First-principles data

crystal & space group & method & electronic heat capacity coefficient γ$_{el}$ (SOC included) [mJ/(mol K²)] & experiment \\
\hline
TlBi$_{2}$ & P6/mmm & PBEsol with the coupling to phonons, with spin-orbit coupling & 9.17 & Sommerfeld coefficient = 8.64 mJ/(mol K²) (below 4 K, by relaxation calorimetry, on a polycrystal) \\